Simulation summary

Ag2BrCl (space group P4/mmm) by PET-OMAD-S (machine-learned potential) -> shear modulus (Hill average) 8.94 GPa, Young's modulus (Hill average) 25.35 GPa, highest zone-centre vibration of the computed cell 162.8 cm⁻¹, energy of mixing from AgCl and AgBr in the Fm-3m structure 5.597 meV/atom, Poisson's ratio (Hill average) 0.418, longitudinal speed of sound in a polycrystal 3.161 km/s
K₂PbS₂ (space group #164) by HSE06 -> calculated band gap 1.92 eV
AlBaH₃ (space group #11) by r2SCAN -> formation energy -0.44 eV/atom
Cl₄MgMn (space group #13), double counting: following, kelvin: 600 by PBEsol+DMFT at 600 K -> magnetic ions' share of the states at the poorer edge of the gap by DMFT, taken as 0 if there is no gap or a wide band sets it 47 %, mean lasting moment of the Mn atoms by DMFT 4.9 μB
AlF₅KTl (space group #38) by r2SCAN -> magnetic moment 0.00 μB/atom
PtSSe₃Sn (space group #12), freestanding sheet, layer count 1 by LDA -> calculated smallest direct gap 1.152 eV
InLi₅S₂ (space group #129) by r2SCAN+rVV10 -> density 2.66 g/cm³, cohesive energy 3.27 eV/atom, states at Fermi level 0.107 per eV per atom
BaPb₃ (space group #221), spin-unpolarized by r2SCAN+rVV10 -> formation energy -0.48 eV/atom [observed: BaPb3 (R-3m): formation enthalpy = -42 kcal/mol (298 K)]
B₂Ba₂O₆Pb (space group #12) by r2SCAN -> magnetic moment 0.00 μB/atom
rock-salt lanthanum monosulfide (space group #225) by r2SCAN -> volume 25.5 Å³/atom [observed: volume = 25.08 Å³/atom (diffraction)]
Ca₂Ni₁₇ (space group #166), transition: Curie by PBE force theorem, Monte Carlo -> Curie temperature by the force theorem 260 K
Ga₂GeMgN₄ (space group #82) by PBEsol -> volume 11.5 Å³/atom
CaGeLi₂ (space group #225) by HSE06 -> calculated band gap 0.35 eV
Cs2ScInBr6 (space group Fm-3m) by r2SCAN+rVV10 -> volume 37.2 Å³/atom
β-cadmium orthotellurate by DD-r2SCANH with spin-orbit coupling -> calculated band gap 3.50 eV
Al₃Hf₂ (space group #43) by r2SCAN -> magnetic moment 0.00 μB/atom
Ge3Se2Br2 (space group Cm) by r2SCAN+rVV10 -> magnetic moment 0.00 μB/atom
B₂Fe₉Mn₃P₄ (space group #189) by PBE -> volume 10.7 Å³/atom
ordered K₀.₂Na₀.₈Cl (space group #87) by r2SCAN -> formation energy -2.10 eV/atom
Bi₄Ga₂Se₉ (space group #12) by r2SCAN+rVV10 -> formation energy -0.49 eV/atom
Al₃CoNiPt (space group #99), with the lattice vectors of IrPtNiAl₃ by LDA -> density of states within about 0.2 eV of the Fermi level 0.545 states/eV per atom, spin polarisation near the Fermi level 5.16 %, largest spin moment on one atom 0.236 μB
NiO (space group Fm-3m) by r2SCAN+U -> density 6.78 g/cm³, energy above competing phases -153 meV/atom [observed: density = 6.67 g/cm³ (cubic, 298 K)]
IrGaSn (space group F-43m) by PBEsol -> calculated band gap 0.00 eV
AsAuClGa (space group #24) by PBE -> calculated band gap 0.26 eV